| formula | symmetry | case | method | V/N [Å³/atom] | experimental value |
|---|---|---|---|---|---|
| Cs2AgPbBr5Cl | I4mm | - | PET-OMAD-S (machine-learned potential) | 34 | - |
| Pt3Ni5 | P4/mmm | - | PET-OMat-S (machine-learned potential) | 13 | - |
| cubic potassium tantalate | - | uniaxial strain ε = -2.4% along [001] | LAK | 13 | unstrained KTaO3 (Pm-3m): volume = 12.69 Å³/atom (298 K, diffraction) |
| TiGeO4 | I-4 | - | optB86b-vdW | 19 | - |
| Ni$_{5}$Ta$_{4}$O$_{15}$ | #147 | - | HSE06 | 11 | - |
| K15MgIn15SnO32 | Cm | - | r2SCANh | 14 | - |
| Cu$_{3}$Pb | #59 | - | EAM (force field) | 16 | - |
| Y$_{2}$MnFeGe$_{2}$C | #8 | - | r2SCAN | 17 | - |
| NbTiSi$_{2}$ | #38 | - | PET-MAD-S 1.6 (machine-learned potential) | 15 | - |
| CuPt$_{2}$S$_{4}$ | #10 | - | r2SCANh | 18 | - |
| PtTeCl | P42/mmc | - | r2SCAN+rVV10 | 26 | - |
| AuAlBr$_{3}$Cl | #1 | - | r2SCAN+rVV10 | 30 | - |
| LaScAl$_{4}$ | #216 | 1/1 superlattice | r2SCAN | 20 | - |
| Sc$_{4}$ZrCd$_{5}$ | #123 | - | HSE06 | 22 | - |
| L12 PdAu$_{3}$ | #221 | - | revPBE | 18 | - |
| Mg$_{2}$LiY | #123 | 1/1 superlattice | PBEsol | 24 | - |
| La6AuZn | I4/mmm | - | r2SCAN | 33 | - |
| TaNb2C3 | P-62c | - | PET-OMAD-S (machine-learned potential) | 12 | - |
| Mg$_{2}$Cd$_{2}$TeSe$_{3}$ | #5 | - | r2SCAN+rVV10 | 29 | - |
| MoNiB$_{2}$ | #11 | - | PBEsol | 9 | - |
| TiTa3Si2 | Fmm2 | - | HSE06 | 16 | - |
| MgLi$_{2}$SiS$_{4}$ | #121 | - | PBEsol | 20 | - |
| KMg2Cd2Bi3 | R-3m | - | HSE06 | 33 | - |
| silver zinc phosphate | #82 | under biaxial strain of -0.8% in the (001) plane | revM06 | 14 | unstrained AgZnPO4 (P21/c): volume = 14.08 Å³/atom (296 K, diffraction) |
| TaMo$_{3}$C$_{4}$ | #194 | - | r2SCAN | 11 | - |
| (NH3OH)3PO4 | R3c | - | r2SCAN+rVV10 | 8 | - |
| Hf2CoRh | P4/mmm | - | r2SCAN | 16 | - |
| Ca$_{5}$Ge$_{5}$Si$_{2}$ | #12 | - | r2SCAN | 23 | - |
| TiNb2PtCu6 | P4mm | - | PET-OMat-S (machine-learned potential) | 14 | - |
| Ba$_{3}$V$_{4}$O$_{13}$ | #15 | - | r2SCAN+D4 | 17 | volume = 16.68 Å³/atom (diffraction) |
| TiNb$_{2}$O$_{6}$ | #102 | - | r2SCAN | 11 | - |
| BeCdO$_{2}$ | #122 | - | CHGNet 0.3.0 (machine-learned potential) | 11 | - |